DFT results

Calculations on Bi6MgNb3O18 (P1) with r2SCAN meta-GGA yield an electron effective mass mn* (density of states) of 3.3 m_0, an effective density of states in the conduction band at 300 K of 1.5e+20 cm⁻³, a spacing of the two lowest conduction bands in the spin channel of the CBM of 2.31 eV, an energy separation to the opposite-spin conduction band minimum of 2.31 eV, a hole effective mass of 4.5 m_0 and a density of states effective mass of holes of 5.3 m_0.
Calculations on LaTi2Zn9 (R-3m) with r2SCAN meta-GGA yield a K0 of 97 GPa.
Calculations on Ba0.5Sr0.5TiO3/KNb0.25Sb0.75O3 on PrScO3(001) with a dielectric-dependent hybrid+SOC (remark: this method failed a lab check: barrier for electrons) yield a barrier height for electrons going from the first layer to the second layer of -0.919 eV.
With r2SCAN+rVV10, we obtain for the K2PtS2(011) [Immm]/titanium disulfide (0001) [P-3m1] interface a work of interfacial separation of 0.574 J m⁻², a shortest film–substrate distance of 3.04 Å and an interface dipole of -2.97 eV.
Calculations on monolayer yttrium oxyiodide stacked on monolayer hafnium triselenide with HSE06 with r2SCAN's spin-orbit shift yield a computed Eg(bottom layer) of 1.05 eV and a computed Eg(top layer) of 4.44 eV.
Calculations on tongbaite (Cr3C2) with BEEF-vdW yield a unit cell dimension a of 5.484 Å, a unit cell dimension b of 2.794 Å and a cell parameter along the c axis of 11.466 Å. Experimentally, it has a = 5.553 Å (on the paper's own axes).
Calculations on Si on Ga's site in Cu2GaAlSe2S2 (C2) (in the growth that favours it most) with r2SCAN with HSE06 band edges (remark: further charges may be stable) yield a ΔEf(q = +1) with the Fermi energy at the VBM of -0.46 eV, a ΔEf(q = 0) with the Fermi energy at the VBM of 1.52 eV and a ΔEf(q = -1) with the Fermi energy at the VBM of 3.39 eV.
With HSE06 hybrid DFT, we obtain for Ni2CuIn (P4/mmm) (remark: doubtful) an average Fermi velocity of 6.998 10⁵ m/s.
With HSE06 hybrid DFT, we obtain for the (001) surface of ZnInVF6 (C2) (ending in half a plane of In over 3 F, from the bulk band edges) a surface electron affinity (EA) of 3.24 eV.
With r2SCAN meta-GGA, we obtain for Cu6ZnAl (P-6m2) a K0 of 151 GPa.
Calculations on Ca2MgAg3Al4 (P-4m2) with r2SCAN meta-GGA yield a wavelength of the dip in reflectivity of 480 nm and a reflectance at the dip of 46 %.
With r2SCAN meta-GGA, we obtain for HfZr2PtAu2Al3 (Amm2) (-4.5% biaxial strain in the (001) plane) an atomic volume of 17.3 Å³ per atom.
Calculations on Mg3MoO6 (R3) with r2SCAN meta-GGA yield a lowest zone-center optical phonon frequency (negative if imaginary) of 203.4 1/cm, a one-third of the trace of the high-frequency dielectric tensor of 4.252, a long-wavelength refractive index n∞ averaged over polarisation directions of 2.062 and a birefringence Δn (ne − no) of -0.024.
Calculations on LaIr2Zn2 (P4/mmm) with r2SCAN meta-GGA yield a principal component of the electric field gradient at the lanthanum site of 16.0 ×10²¹ V/m², an EFG asymmetry parameter η at the La site of 0.00, a size of the La NMR quadrupolar coupling CQ of 79.5 MHz, a max. NQR freq. (La) of 17.0 MHz, a principal component of the electric field gradient at the zinc site of 11.2 ×10²¹ V/m² and an EFG asymmetry parameter η at the Zn site of 0.54.
With BEEF-vdW, we obtain for Y2ScNi9 (R-3m) (6 GPa) a DOS near EF (about ±0.4 eV) of 0.949 states/eV per atom, a DOS spin polarization near EF of -2.23 % and a largest on-site spin moment of 0.030 μ_B.
With r2SCAN+SOC, we obtain for ordered AgIn0.5Ga0.5TeSe (C2) (remark: The undoped crystal's own electrons and holes change the coefficient by 10 μV/K or more up to 10¹⁸ per cm³ at 600 K and up to 10¹⁹ at 900 K, and the second set's often at heavier doping and lower temperature too. Those values, of which some even have their sign reversed, hang on the gap, and on giving electrons and holes the same relaxation time. r2SCAN usually makes a gap too narrow. HSE06 gives these bands a gap of 0.99 eV) an undoped Seebeck coefficient along the third-best conducting direction at 300 K of -734 uV/K, an undoped Seebeck coefficient along the third-best conducting direction at 600 K of -359 uV/K and an undoped Seebeck coefficient along the third-best conducting direction at 900 K of -241 uV/K.
Calculations on BiAs2S4 (P1) with r2SCAN+SOC (remark: The undoped crystal's own electrons and holes change the coefficient by 10 μV/K or more up to 10¹⁸ per cm³ at 900 K, and the second set's often at heavier doping and lower temperature too. Those values hang on the gap, and on giving electrons and holes the same relaxation time. r2SCAN usually makes a gap too narrow. HSE06 gives these bands a gap of 1.36 eV) yield a relaxation-time-normalized electrical conductivity of the undoped crystal at 600 K of 0.00035 ×10¹⁸ per Ω m s and a relaxation-time-normalized electrical conductivity of the undoped crystal at 900 K of 0.015 ×10¹⁸ per Ω m s.
Calculations on C11H8BrNO3 (P-1) with r2SCAN+rVV10 yield an average QTAIM charge of C of 0.37 e, an average QTAIM charge of H of 0.11 e, an average QTAIM charge of O of -1.17 e, an average QTAIM charge of N of -1.24 e and an average QTAIM charge of Br of -0.15 e.
With DD-RSH-CAM, we obtain for BaNiO3 (P63mc) a computed largest spacing between adjacent energy levels near the Fermi level of 4.331 eV and a computed energy of the lowest unoccupied state relative to the highest occupied state of 4.331 eV.
With r2SCAN meta-GGA, we obtain for Y2Au3Si2 (C2/m) a single-crystal elastic constant C11 of 178 GPa, a single-crystal elastic constant C12 of 80.4 GPa, a single-crystal elastic constant C13 of 66.6 GPa, a single-crystal elastic constant C22 of 188 GPa, a single-crystal elastic constant C23 of 91.8 GPa and a single-crystal elastic constant C33 of 192 GPa.
With HSE06 hybrid DFT, we obtain for CuZn2AlSe4 (I-42m) an electronic contribution to the dielectric constant of 6.21, an index of refraction of 2.49, a n_max − n_min of 0.003, a normal-incidence reflectivity from ε∞ of 0.183 and an electronic contribution to the polarizability of 26.9 Å³ per formula unit.
With r2SCAN meta-GGA, we obtain for SrMoO4 (P21/c) (300 K) a Λ_median of heat-carrying phonons of 1.6 nm, a thermal-conductivity-weighted median phonon group velocity of 1.7 km/s and a median heat-carrier lifetime of 0.98 ps.
With r2SCAN meta-GGA, we obtain for MgSc2GeN4 (I-42m) a computed smallest valence-to-conduction band gap at the same k-point of 3.515 eV.
With r2SCAN meta-GGA, we obtain for AuCu3-type LaSn3 an ω_max of 142 1/cm, an average phonon frequency of 83 1/cm, a first-moment Debye temperature of 158 K, a largest frequency gap in the phonon band structure of 0 1/cm, a phonon zero-point energy EZP of 15.4 meV atom⁻¹ and an isochoric specific heat capacity (298 K) of 0.199 kJ/(kg K). When LaSn3 (Pm-3m) is measured, the Debye temperature is 205 K (calorimetric, experimental value quoted from Bucher et al.).
Calculations on YTa3O9 (P1) with r2SCAN meta-GGA yield an inverse volume compressibility of 163 GPa.
With HSE06+SOC, we obtain for hole carriers in In2AlAsSe3 (Cm) a Seebeck coefficient (1e+18 cm⁻³ doping, 300 K) of 575 uV/K, a Seebeck coefficient (1e+19 cm⁻³ doping, 300 K) of 377 uV/K, a Seebeck coefficient (1e+20 cm⁻³ doping, 300 K) of 184 uV/K and a Seebeck coefficient (1e+21 cm⁻³ doping, 300 K) of 36 uV/K.
Calculations on VCrFeGe (F-43m) with r2SCAN meta-GGA yield an optical reflectivity R at 450 nm of 59 %, an optical reflectivity R at 550 nm of 60 %, an optical reflectivity R at 633 nm of 56 % and an optical reflectivity R at 650 nm of 55 %.
Calculations on Ca on V's site in Ca2VO4Cl (Pbcm) with r2SCAN with HSE06 band edges yield a trap level Et − Ev (0/-2) of 2.32 eV, a trap depth Ec − Et (0/-2) of 2.61 eV, a trap level Et − Ev (-2/-3) of 3.05 eV and a trap depth Ec − Et (-2/-3) of 1.88 eV.
With r2SCAN meta-GGA, we obtain for La2Ru2Zn3 (C2/m) an electronic DOS at the Fermi energy of 0.55 per eV per atom.
Calculations on Ag3SiTe4 (I-42m) with r2SCAN+rVV10 yield an interband imaginary permittivity ε″ at 3 eV of 5.7 and an interband imaginary permittivity ε″ at 5 eV of 9.1.
Calculations on a GaAs1−xSbx (x = 0.8125)/gallium antimonide heterostructure on GaSb(001) with HSE06+SOC yield a barrier height for electrons going from the first layer to the second layer of 0.244 eV, a barrier height for holes going from the first layer to the second layer of -0.0259 eV, a computed Eg(first layer) of 0.371 eV and a computed Eg(second layer) of 0.589 eV.
Calculations on PtRuO4 (I41md) with r2SCAN meta-GGA yield a Pugh's ductility index (B/G) of 2.78, a longitudinal sound velocity of 6.49 km/s, a transverse sound velocity of 3.20 km/s, an average sound velocity of 3.59 km/s, a θD of 485 K and a κph,min of 1.5 W/mK.